Simulation summary

formula  space group  functional  remark  bulk/shear modulus ratio  v_l [km s⁻¹]  transverse sound velocity [km s⁻¹]  average elastic wave velocity v_m [km s⁻¹]  Debye temperature T_D [K]  κ_ph,min [W/(m·K)]  measured
Sc3Zn2Ga3  Cmcm  r2SCAN meta-GGA  metallic, and in good metals electrons carry most of the heat  1.47  5.59  3.34  3.70  420  0.99  -
rhombohedral Zr6RhIn  R-3  r2SCAN meta-GGA  metallic, and in good metals electrons carry most of the heat  2.04  4.67  2.54  2.84  304  0.70  -
monoclinic Rh2SnAs  P21/m  r2SCAN meta-GGA  metallic, and in good metals electrons carry most of the heat  2.19  5.08  2.71  3.02  350  0.88  -
FeCoB  Pmma  r2SCAN meta-GGA  metallic, and in good metals electrons carry most of the heat  1.63  7.70  4.48  4.97  709  2.1  -
orthorhombic Ba2PtCuAl4  Amm2  r2SCAN meta-GGA  metallic, and in good metals electrons carry most of the heat  1.71  4.21  2.41  2.68  276  0.60  -
triclinic MnGeO  P1  r2SCAN meta-GGA  metallic, and in good metals electrons carry most of the heat  2.08  4.45  2.41  2.68  326  0.85  -
La5As4S  I4/mmm  r²SCAN+rVV10  metallic, and in good metals electrons carry most of the heat  1.66  4.75  2.74  3.04  296  0.61  -
monoclinic Y8C4O3  C2/m  r2SCAN meta-GGA  metallic, and in good metals electrons carry most of the heat  1.35  6.71  4.10  4.53  529  1.3  -
monoclinic Ba2SrWO6  C2/m  r2SCAN meta-GGA  -  3.01  4.94  2.37  2.66  316  0.85  -
tetragonal LaRh2GeSb  P4/nmm  r2SCAN meta-GGA  metallic, and in good metals electrons carry most of the heat  2.93  4.65  2.25  2.53  277  0.69  -
orthorhombic Sc2Ni2Ga  Immm  r2SCAN meta-GGA  metallic, and in good metals electrons carry most of the heat  2.79  5.51  2.72  3.05  362  0.97  -
monoclinic Na6Ge2S7  C2/c  r2SCAN meta-GGA  -  2.01  4.23  2.32  2.58  270  0.61  -
triclinic C5H11O6P  P-1  r²SCAN+rVV10  -  2.43  3.53  1.82  2.04  296  0.95  -
monoclinic AgZnGaSe3  Cm  r²SCAN+rVV10  -  2.96  4.04  1.95  2.19  226  0.53  -
InGaAsP  R3m  r²SCAN+rVV10  -  1.83  4.92  2.77  3.08  318  0.70  -
Ca2Y  Cmcm  r2SCAN meta-GGA  metallic, and in good metals electrons carry most of the heat  1.74  4.16  2.37  2.64  232  0.43  -
LaPt2Zn  R-3m  r2SCAN meta-GGA  metallic, and in good metals electrons carry most of the heat  2.85  3.65  1.78  2.00  217  0.53  -
trigonal ScCu2P2  P-3m1  r2SCAN meta-GGA  metallic, and in good metals electrons carry most of the heat  2.37  6.06  3.15  3.53  422  1.1  -
Cs3BeBr5  I4/mcm  r²SCAN+rVV10  -  1.71  2.58  1.48  1.64  148  0.28  -
tetragonal Sc5Al2As  I4/mcm  r2SCAN meta-GGA  metallic, and in good metals electrons carry most of the heat  1.55  6.20  3.65  4.05  440  1.0  -
rhombohedral Sr3CaRhO6  R-3c  r2SCAN meta-GGA  -  1.81  6.04  3.41  3.79  467  1.2  -
rhombohedral NiIn2TiO6  R3  r²SCAN+U  -  2.36  6.62  3.44  3.86  511  1.5  -
monoclinic C3HAg2N3O3  C2/c  r²SCAN+rVV10  -  2.66  4.34  2.17  2.43  327  0.98  -
monoclinic Co2Rh3Pt4  C2/m  r2SCAN meta-GGA  metallic, and in good metals electrons carry most of the heat  2.25  4.88  2.58  2.88  355  0.96  -
parkerite-type Rh3Bi2Se2  -  r2SCAN meta-GGA  metallic, and in good metals electrons carry most of the heat  2.05  3.01  1.63  1.82  196  0.46  Debye temperature 194 K (polycrystal, calorimetric, relaxation calorimetry)
monoclinic SnBr4 (stannic bromide)  P21/c  r²SCAN+rVV10  -  1.55  1.94  1.14  1.27  115  0.22  -
TaNb3Ga2C2  P3m1  r2SCAN meta-GGA  metallic, and in good metals electrons carry most of the heat  1.68  6.21  3.58  3.97  486  1.3  -
La5InGa4  P4/mmm  r2SCAN meta-GGA  metallic, and in good metals electrons carry most of the heat  2.04  3.74  2.04  2.27  224  0.48  -
AgB4O6F  C2  r2SCAN meta-GGA  -  2.05  4.55  2.47  2.76  363  1.0  -
rhombohedral PdGe2Te4  R-3m  r²SCAN+rVV10  metallic, and in good metals electrons carry most of the heat  1.62  3.13  1.82  2.02  202  0.42  -
monoclinic GeIrSe  P21/c  r2SCAN meta-GGA  -  1.61  5.02  2.93  3.25  368  0.88  -
Ba3Pd2In9  Immm  r2SCAN meta-GGA  metallic, and in good metals electrons carry most of the heat  1.63  3.30  1.92  2.13  209  0.43  -